{"formula": "α-As2Te3", "sg": "C2/m", "xc": "AM05, Reuss's bound, as under hydrostatic pressure", "bulk modulus [GPa]": 17, "measured": "bulk modulus 24 GPa (powder, high-pressure X-ray diffraction)"}
{"formula": "Nb3Te (111) surface", "sg": "Pm-3n", "case": "terminated by 3 Nb, with Te beneath and, on the other side, Te-terminated, with 3 Nb beneath", "xc": "DFT (r2SCAN)", "mean surface energy [J/m²]": 1.87, "mean tensile surface stress averaged over directions [N/m]": 1.8}